First-principles data

Within DFT (LDA), wurtzite SiC (uniaxial strain ∥ [0001]: -2.4%) is found to have a V/N of 9.9 Å³/atom. As measured, unstrained SiC (P63mc) has a volume of 10.34 Å³/atom (diffraction).
CeNbO4 (C2/c) was studied in DFT-r2SCAN, where its V/N equals 13.6 Å³/atom. In experiments on CeNbO4 (C2/c), the volume is 13.52 Å³/atom (diffraction).
Within DFT-PBE, CsCl-type RuSi is found to have a V/N of 12.7 Å³/atom.
Within DFT-PBEsol, CsCl-type RuSc is found to have a V/N of 15.9 Å³/atom. Experiment gives it a volume of 16.43 Å³/atom (diffraction).
Within DFT-r2SCAN, Na5CN2 (P-3m1, no. 164) is found to have a V/N of 28.0 Å³/atom.
ordered Hf0.75Ti0.25C (Pm-3m, no. 221) was studied in DFT-PBEsol, where its V/N equals 11.7 Å³/atom.
Within DFT-r2SCAN, Zr2NiP2 (P63/mmc) is found to have a V/N of 16.1 Å³/atom.
AlCu2Ni (P2/m, no. 10) was studied in DFT-PBEsol, where its V/N equals 11.7 Å³/atom.
Within PET-OMAD-S (machine-learned potential), ordered Cs0.5Rb0.5Br (P4/mmm, no. 123) is found to have a V/N of 43.6 Å³/atom.
NbS2Cl2 (C2/m, no. 12) was studied in r2SCAN+rVV10, where its V/N equals 21.6 Å³/atom. Measurements on it find a volume of 21.90 Å³/atom (diffraction).
SnLa3N (Pm-3m, no. 221) was studied in DFT-PBE, where its V/N equals 26.8 Å³/atom.
Rb2Sr(CO3)2 (R-3m) was studied in DFT-r2SCAN, where its V/N equals 15.8 Å³/atom.
Within r2SCAN+rVV10, Si2O3Br2 (Ccc2) is found to have a V/N of 23.4 Å³/atom.
Au4Cs (P63/mmc, no. 194) was studied in r2SCAN+rVV10, where its V/N equals 33.0 Å³/atom.
GaIn2Sb3 (P3m1, no. 156) was studied in DFT-PBEsol, where its V/N equals 32.6 Å³/atom.
alpha-Ti (P63/mmc, no. 194) was studied in EAM (force field), where its V/N equals 17.9 Å³/atom. When it is measured, the volume is 17.64 Å³/atom (diffraction).
Within DFT-HSE06, KLuO2 (R-3m) is found to have a V/N of 15.4 Å³/atom.
RhSeI (P63mc, no. 186) was studied in DFT-PBE, where its V/N equals 27.7 Å³/atom.
Within DFT-PBE, dolomite (MgCaC2O6) (pressure: 9 GPa) is found to have a V/N of 10.2 Å³/atom. Experimentally, MgCaC2O6 (R-3) at ambient pressure has a volume of 10.67 Å³/atom (diffraction).
NaTaO2(TeO3) (C2/m) was studied in DFT-r2SCAN, where its V/N equals 15.5 Å³/atom.
Within DFT-PBEsol, In4SbN3 (P-43m) is found to have a V/N of 19.4 Å³/atom.
Within DFT-r2SCAN, LiLuC2N4 (C2/m, no. 12) is found to have a V/N of 12.2 Å³/atom.
DyMgRhPb (F-43m) was studied in DFT-r2SCAN, where its V/N equals 19.9 Å³/atom.
Within LAK, Hf (Fm-3m) is found to have a V/N of 23.6 Å³/atom. Experiment gives Hf (P63/mmc) a volume of 22.35 Å³/atom (diffraction).
Within DFT-r2SCAN, ordered HfTa0.5Nb0.5C2 (P4/mmm, no. 123) is found to have a V/N of 11.8 Å³/atom.
Ga3Pd2U (P6/mmm, no. 191) was studied in DFT-r2SCAN, where its V/N equals 17.6 Å³/atom.
Within DFT-r2SCAN, Ir2EuGe2 (I4/mmm, no. 139) is found to have a V/N of 18.4 Å³/atom.
Within DFT-PBEsol, Al6NbHf (Cmmm, no. 65) is found to have a V/N of 16.3 Å³/atom.
Al2GaP2As (P3m1, no. 156) was studied in PET-MAD-S 1.6 (machine-learned potential), where its V/N equals 21.2 Å³/atom.
Within DFT-PBEsol, α-quartz SiO2 (P3121) (+2% biaxial strain in the (0001) plane) is found to have a V/N of 13.4 Å³/atom. In the lab, unstrained SiO2 (P3121) shows a volume of 12.58 Å³/atom (diffraction).
Within SCAN, Pb3La (Pm-3m, no. 221) is found to have a V/N of 29.7 Å³/atom. As measured, Pb3La (Pm-3m) has a volume of 29.52 Å³/atom (diffraction).
Within MACE-MPA-0 (machine-learned potential), kotulskite (PdTe) (-0.75% isotropic strain within the (0001) plane) is found to have a V/N of 22.3 Å³/atom. Experiment gives unstrained PdTe (P63/mmc) a volume of 21.17 Å³/atom (diffraction).